r²SCAN gives bismuth oxytelluride (space group #139) an electronic permittivity by r2SCAN of 13.31. r²SCAN predicts that Ag4CuI4Br (space group I-4) has an electronic permittivity by r2SCAN of 4.86. r²SCAN gives aluminum phosphate (space group #82) an electronic permittivity by r2SCAN of 2.07. Measurements on AlPO4 (P3221) find an electronic permittivity of 2.32 (in the basal plane, optical value quoted from Weber's handbook). r²SCAN gives KLuP2S6 (space group #43) an electronic permittivity by r2SCAN of 3.67. r²SCAN gives Au3CuS2 (space group #166) an electronic permittivity by r2SCAN of 6.87. r²SCAN gives GeLi4O6Ti (space group #8) an electronic permittivity by r2SCAN of 3.04. r²SCAN gives BrCl3O4Si3 (space group #5) an electronic permittivity by r2SCAN of 2.11. r²SCAN gives scheelite-type NaTcO4 (space group I41/a) an electronic permittivity by r2SCAN of 3.05.